First-principles data

Formula & Symmetry & Case & Theory & Remark & Result & experiment \\
\hline
ordered Cd₀.₂₅Zn₀.₇₅Se & R3m, #160 & - & HSE06 hybrid DFT & - & calculated band gap 1.86 eV & Cd0.25Zn0.75Se (alloy, F-43m): band gap = 2.46 eV (film, 15 K, photoluminescence) \\
Eu₂SiS₄ & P2₁, #4 & - & r2SCAN meta-GGA & - & formation energy -1.77 eV/atom & - \\
BaEuRu₂Ir₂Ge₄ & C222, #21 & - & DFT (PBEsol) & - & volume 18.9 Å³/atom & - \\
AlIn2Se2P2 & C2/m & - & r2SCAN meta-GGA & - & lowest optical phonon at the zone centre (negative if imaginary) -81.79 cm⁻¹ & - \\
CaBi₂Se₄ & R3̄m, #166 & - & r2SCAN+rVV10 & - & energy above hull 19 meV/atom; cohesive energy 3.55 eV/atom; density 6.49 g/cm³; formation energy with spin-orbit coupling -0.885 eV/atom & - \\
Hf₃Zr₃CuSb₂ & P6̄2m, #189 & - & r2SCAN meta-GGA & - & field gradient Vzz (Hf) -15.0 ×10²¹ V/m²; field gradient's asymmetry (Hf) 0.93; quadrupole coupling size (Hf) 1221 MHz; highest NQR line (Hf) 238 MHz; field gradient Vzz (Zr) 3.21 ×10²¹ V/m²; field gradient's asymmetry (Zr) 0.36 & - \\
Sc₂Ru₂Al & Immm, #71 & - & r2SCAN meta-GGA & - & states at the Fermi level 0.63 per eV per atom & - \\
Sb₄S₃ & R3̄m, #166 & - & r2SCAN+rVV10 & - & density 5.24 g/cm³; energy above competing phases 76 meV/atom; cohesive energy 3.07 eV/atom; states at Fermi level 0.03 per eV per atom & - \\
RaPbSi₂O₆ & Cmcm, #63 & evaluated at temperature T = 300 K & r2SCAN meta-GGA & - & frequency below which heat is carried (90%) 578 cm-1 & - \\
NiPd₄Zn & P4/mmm, #123 & - & r2SCAN meta-GGA & - & resistivity times mean free path along worst axis 15.5 ×10⁻¹⁶ Ω m² & - \\
TbBr3 & P63/mmc & - & r2SCAN+rVV10 shifted to the HSE06 gap & - & refractive index at long wavelengths 1.81; electronic permittivity 3.29; refractive index at 589 nm 1.86; birefringence at long wavelengths 0.162; birefringence at 589 nm 0.187; Abbe number 26 & - \\
3R-MoSeS & R3m, #160 & hydrogen interstitial (Hᵢ), at the allowed chemical potentials that minimize its formation energy & r2SCAN+rVV10 with HSE06 band edges & - & formation energy with Fermi level at valence band top (charge +1) 1.19 eV; formation energy with Fermi level at valence band top (charge 0) 2.12 eV; formation energy with Fermi level at valence band top (charge -1) 3.41 eV & - \\
Zn4Te3Se & P-43m & Te on Zn's site & r2SCAN+rVV10 with HSE06 band edges & - & transition level above valence band (+2/+1) 0.28 eV; transition level below conduction band (+2/+1) 1.80 eV; transition level above valence band (+1/0) 0.47 eV; transition level below conduction band (+1/0) 1.62 eV; transition level above valence band (0/-1) 1.32 eV; transition level below conduction band (0/-1) 0.76 eV & - \\
BiSnSbO₆ & P312, #149 & bismuth vacancy (V_Bi) & r2SCAN with HSE06 band edges & - & unpaired electrons (charge -2) 1; unpaired electrons (charge -3) 0.00 & - \\
Cu₅Zn₄ & I4/mmm, #139 & - & r2SCAN meta-GGA & - & wavelength (dip in reflectance) 470 nm; reflectance (dip in reflectance) 55 % & - \\
wurtzite AlN & P63mc & S on N's site next to Zn on Al's site & HSE06 hybrid DFT & shallow levels aren't counted & highest stable charge 1 e; lowest stable charge 0 e & - \\
Fe₂CoSn & F4̄3m, #216 & - & r2SCAN meta-GGA & - & site moments (Co) 1.44 μB; site moments (Sn) -0.05 μB & - \\
MnN2F2 & C2/m & - & r2SCAN+rVV10 & - & mean field temperature 10 K; Curie Weiss temperature 10 K & - \\
Nb3Sn on AlN(0001) & - & - & r2SCAN meta-GGA & - & interface energy 2.23 J/m² & - \\
Sc₂GeSe₄ & Fd3̄m, #227 & fluorine substituting for selenium (F_Se) & r2SCAN+rVV10 with HSE06 band edges & - & unpaired electrons (charge +1) 0.00; unpaired electrons (charge 0) 1 & - \\
Sc3Co2Si3 & Cmcm & (010) surface, slab: large & learned potential, on a structure that it relaxed and DFT didn't & - & adsorption energy of H2O by a learned potential, on a structure that it relaxed and DFT didn't -0.96 eV; adsorption energy of NH3 by a learned potential, on a structure that it relaxed and DFT didn't -1.17 eV; adsorption energy of H2O less that of NH3 by a learned potential, on a structure that it relaxed and DFT didn't 0.21 eV & - \\
ordered In₁.₅Al₀.₅O₃ & R3̄, #148 & - & r2SCAN shifted to the HSE06 gap & - & refractive index at long wavelengths 1.92; electronic permittivity 3.71; refractive index at 589 nm 1.97; birefringence at long wavelengths 0.015; birefringence at 589 nm 0.016; Abbe number 30 & - \\
Ba₃RuO₇ & P4/mbm, #127 & ruthenium-99 Mössbauer spectra & r2SCAN meta-GGA & - & isomer shift against Ru metal (Ru) 0.79 mm/s; quadrupole coupling (Ru) -0.18 mm/s; field gradient Vzz (Ru) -2.37 ×10²¹ V/m²; field gradient's asymmetry (Ru) 0.82 & - \\
BaIr₂Ge₂ & I4/mmm, #139 & iridium-193 Mössbauer spectra & r2SCAN meta-GGA & - & isomer shift against Ir metal (Ir) -0.60 mm/s & - \\